{"formula": "hexagonal LaBr3", "sg": "P63/m", "case": "same cell size and shape as LaCl3", "xc": "RPBE", "bulk modulus [GPa]": 52}
{"formula": "(100) alpha-ZrSi surface", "sg": "Pnma", "case": "13.9 Å thick film", "xc": "GGA-PBEsol", "mean nearest-neighbor separation [Å]": 2.566, "height difference between the highest and lowest nuclei in the film [Å]": 12.32, "min. internuclear distance [Å]": 2.425}
{"formula": "rhombohedral TlNaO2", "sg": "R-3m", "xc": "r2SCAN meta-GGA", "mass density [g/cc]": 8.02, "energy relative to competing phases [meV/atom]": -151, "cohesion energy [eV per atom]": 3.42}
{"formula": "UB2O6", "sg": "C2/c", "observed": "formation enthalpy -2543 kJ/mol (298.15 K, reaction calorimetry)", "xc": "r²SCAN+rVV10", "ΔE_f [eV per atom]": -2.89}